Simulation summary

- Cu4MgPd5 (space group #123): r²SCAN real relative permittivity (n² − k²) at 633 nm -9.2, imaginary part of the relative permittivity at 633 nm 19
- CoRuScTa (space group #216): r²SCAN Bader partial charge averaged over Sc sites 1.53 e, Bader partial charge averaged over Ta sites 0.94 e, Bader partial charge averaged over Co sites -0.78 e, Bader partial charge averaged over Ru sites -1.69 e
- Ca2Se6Tl3U (space group #12): r²SCAN+rVV10 phonon band centre 111 cm-1, T_D derived from the average phonon frequency 212 K, largest gap in the phonon spectrum 6 cm-1, zero-point energy correction 20.6 meV atom⁻¹, specific heat capacity at constant volume c_V (T = 298 K) 0.207 J g⁻¹ K⁻¹
- Au5Cu6Pt (space group #71): r²SCAN absorptive part of the interband relative permittivity at 0.5 eV 36, absorptive part of the interband relative permittivity at 0.75 eV 41, absorptive part of the interband relative permittivity at 1 eV 33, absorptive part of the interband relative permittivity at 1.25 eV 21, absorptive part of the interband relative permittivity at 1.5 eV 14, absorptive part of the interband relative permittivity at 2 eV 12
- B2Co3Fe2 (space group #141): r²SCAN D_calc 7.68 g/cm³, energy relative to competing phases 152 meV atom⁻¹, crystal binding energy relative to isolated atoms 5.23 eV per atom, electronic DOS g(E_F) 0.64 per eV per atom
- C5Y4 (space group #55), neutral C vacancy (VC), Wyckoff position 4h (0.1, 0.66, 0.5), in the C-rich limit: r²SCAN unrelaxed formation energy E_f 1.72 eV
- BiGaSr (space group #62): r²SCAN+rVV10 strontium electric field gradient (V_zz) 3.69 ×10²¹ V/m², EFG asymmetry parameter η at the Sr site 0.31, magnitude of e²qQ/h at the Sr site 27.2 MHz, Sr NQR frequency ν_NQR (highest line) 4.50 MHz, gallium electric field gradient (V_zz) 6.17 ×10²¹ V/m², EFG asymmetry parameter η at the Ga site 0.66
- Hf5In (space group #189): r²SCAN unit-cell parameter a 5.483 angstrom, c lattice constant 5.081 angstrom, D_calc 12.64 g/cm³, average nearest-neighbor distance 3.118 angstrom, minimum interatomic distance 3.105 angstrom
- CsRhPuS3 (space group P21/m): r²SCAN+rVV10 maximum spin moment within an atomic sphere 4.38 μ_B
- GeMgN2 (space group #160), under uniaxial strain of +0.5% in the [0001] direction: GGA-PBEsol total energy per atom referenced to zero strain 0.247 meV atom⁻¹, stress along the uniaxial loading direction (positive for tension) 1.389 GPa
- Nb4Mn (space group I4/m): r²SCAN atomic volume 16.5 Å^3/atom
- Ga5InSe3Te3 (space group #8), P = 0.5 GPa: r²SCAN+D3(BJ) longest center-to-vertex distance in the Te coordination polyhedron 2.811 angstrom, volumetric strain -2.451 %
- BPdPt (space group #10), +2.25% equibiaxial strain in (001): HSE atomic volume 12.9 Å^3/atom
- FeMnO8P2 (space group #26): r²SCAN+U electron effective mass m_n* (density of states) 3.1 m₀, electron effective density of states (Nc) at 300 K 1.4e+20 cm⁻³, energy of the next same-spin conduction band above the lowest conduction band 0.90 eV, effective mass of a hole (m*_h) 1.7 m₀, hole density-of-states effective mass 3.6 m₀, VB effective density of states at 300 K 1.7e+20 cm⁻³
- AsSSc4SeTe (space group #74), Imma configuration, 50% heteroatomic pairs: MACE-MPA-0 (machine-learned potential) enthalpy of formation -1.53 eV per atom
- Lu2O12Si3Sr3 (space group #230), site: Sr: an estimate of Ce³⁺'s light (PBEsol ΔSCF and a learned potential's force constants, scaled to measurement) estimated Ce³⁺ 5d→4f emission energy 2.30 eV
- Co3FeHf2 (space group #166): r²SCAN D_calc 11.7 g/cm³
- Rh14CuZn (space group P4/mmm): r²SCAN number of electrons in occupied 4d states per Rh atom 8.2, E_F-referenced center of mass of the occupied Rh 4d partial DOS -2.96 eV, number of electrons in occupied 3d states per Cu atom 9.7, E_F-referenced center of mass of the occupied Cu 3d partial DOS -2.66 eV, number of electrons in occupied 3d states per Zn atom 10, E_F-referenced center of mass of the occupied Zn 3d partial DOS -7.06 eV
- CdCl2 (space group #166), nanosheet, 5-layer slab: r²SCAN+D3(BJ) cleavage energy E_cl 0.21 J/m²
- Ca2CuSb2 (space group #36): r²SCAN+rVV10 absorptive part of the interband relative permittivity at 0.5 eV 24, absorptive part of the interband relative permittivity at 0.75 eV 18, absorptive part of the interband relative permittivity at 1 eV 9.3, absorptive part of the interband relative permittivity at 1.25 eV 3.7, absorptive part of the interband relative permittivity at 1.5 eV 3.2, absorptive part of the interband relative permittivity at 2 eV 3.0
- AsBa2PZn (space group #59): r²SCAN+rVV10 elastic shear modulus 20.8 GPa, modulus of elasticity in tension 53.9 GPa, Poisson's ratio ν 0.29, D_calc 5.02 g/cm³, bulk modulus −V(∂P/∂V) 43.6 GPa, A_U 0.95
- ordered SrS0.5Se0.5 (space group #166): GLLB-SC calculated band gap 4.61 eV
- Ag2Al2SeS3 (space group C2), Se vacancy: DD-RSH-CAM transition level (2+/0) above E_v 1.60 eV, transition level (2+/0) below E_c 1.97 eV, acceptor level (0/-) above E_v 2.74 eV, acceptor level (0/-) below E_c 0.83 eV, double acceptor level (-/2-) above E_v 3.37 eV, double acceptor level (-/2-) below E_c 0.20 eV
- Pt6TaV (space group #65), +2.4% equibiaxial strain in (001): HSE calculated band gap 0.00 eV